Calculated properties

Q: What does DFT (r2SCAN) give for orthorhombic PdY₃ [Pnma]?
A: The shear modulus is 19 GPa and the Young's modulus is 51 GPa.

Q: What does r2SCAN+D4 give for tetragonal AgGa₂LiTe₄ [I-4] (uniaxial strain ε = +1.2% along [110])?
A: The energy relative to the unstrained cell is 0.541 meV/atom and the uniaxial stress, positive in tension is 0.480 GPa.

Task: estimate the HSE06+D3(BJ) result for triclinic C₂₈H₁₅N₅ [P-1] (under 2 GPa) (remark: doubtful: the cell isn't fully relaxed).
Answer: volume 9 Å³/atom
Measurements on C28H15N5 (P-1) at ambient pressure find a volume of 10.91 Å³/atom (293 K, diffraction).

Q: What does r2SCAN+U give for rhombohedral Ba₃NiO₄ [R-3]?
A: The highest phonon frequency is 605 cm-1, the highest longitudinal phonon frequency at gamma is 605 cm-1, the mean phonon frequency is 212 cm-1, the Debye temperature of the mean phonon frequency is 407 K, the widest phonon gap is 174 cm-1 and the zero point energy is 39.4 meV/atom.